formula; space group; system; method; remark; result; experimental value
3R-NbS2; -; at 1 GPa; GFN1-xTB (tight binding); doubtful: it relaxed to a cell whose proportions differ from the given one's by over 8%; atomic volume 15.6 A^3/atom; -
ScMoN2; R-3m; -; DFT (r2SCAN); -; "magnitude of C_Q(Mo) 1.96 MHz; highest Mo NQR frequency 0.582 MHz; V_zz at the N nucleus -0.24 ×10²¹ V/m²; EFG asymmetry (N) 0.18; magnitude of C_Q(N) 0.117 MHz; highest N NQR frequency 0.093 MHz"; -
IrVO5 (iridium vanadium oxide); C2/c, no. 15; -; r²SCANh; -; "computed lowest direct bandgap 1.02 eV; D_calc 5.88 g/cm³; energy relative to the most stable decomposition products 83 meV per atom"; -
Ge3AsP2; C2/m, no. 12; -; DFT (r2SCAN); -; "D_calc 4.16 g/cm³; energy relative to the most stable decomposition products 1 meV per atom; cohesive energy (E_coh) 3.58 eV/atom"; -
Na3Ba4O2 (sodium barium oxide); P42/mnm, no. 136; -; DFT (r2SCAN); the magnetic order is undecided; "maximum magnetic moment on an individual atom 0.02 μB; saturation magnetisation μ_0M_s 0.01 T; absolute DOS spin polarization at E_F 1 %"; -
ZnGeTeO6; P-31c, no. 163; -; DFT (r2SCAN); -; "K/G 2.30; P-wave velocity V_P 6.27 km/s; shear wave velocity 3.29 km/s; Debye velocity 3.68 km/s; θ_Debye 496 K; minimum lattice thermal conductivity 1.5 W/m·K"; -
Y on InAs(001); -; -; DFT (r2SCAN); -; interfacial energy γ -3.17 J/m^2; -
Ca2N (calcium nitride); R-3m, no. 166; -; rVV10; -; "cell length a 3.603 Å; c-axis lattice parameter 19.004 Å"; a = 3.624, c = 19.1 Å (powder diffraction)
Sn2(BF4)F3; Pnma, no. 62; (101) face, 2 F termination above B, from the bulk band edges; hybrid DFT (HSE06); -; conduction band minimum below the vacuum level 2.20 eV; -
Ba2SrB6O12; R-3c, no. 167; valence-band holes; HSE06 with spin–orbit coupling; -; "Seebeck coefficient S at T = 900 K and doping concentration 1e+18 cm⁻³ 773 μV K⁻¹; Seebeck coefficient S at T = 900 K and doping concentration 1e+19 cm⁻³ 575 μV K⁻¹; Seebeck coefficient S at T = 900 K and doping concentration 1e+20 cm⁻³ 376 μV K⁻¹; Seebeck coefficient S at T = 900 K and doping concentration 1e+21 cm⁻³ 173 μV K⁻¹"; -
K(HF)2(AsF6); C2/m, no. 12; -; DFT (r2SCAN); -; "DOS effective mass m_d* of the conduction band 1.1 m0; effective conduction band density of states (300 K) 2.8e+19 cm⁻³; gap to the next-higher conduction band 2.78 eV; hole mass 7.4 m0; hole density-of-states effective mass 12 m0; VB effective density of states at 300 K 1e+21 cm⁻³"; -
Ca2ScZrO6 (calcium scandium zirconium oxide); P21/c, no. 14; -; DFT (r2SCAN); -; "calcium 3d density of states at the Fermi energy per eV per calcium atom 0.065; scandium 3d density of states at the Fermi energy per eV per scandium atom 0.056; zirconium 4d density of states at the Fermi energy per eV per zirconium atom 0.047; oxygen 2p density of states at the Fermi energy per eV per oxygen atom 1.09"; -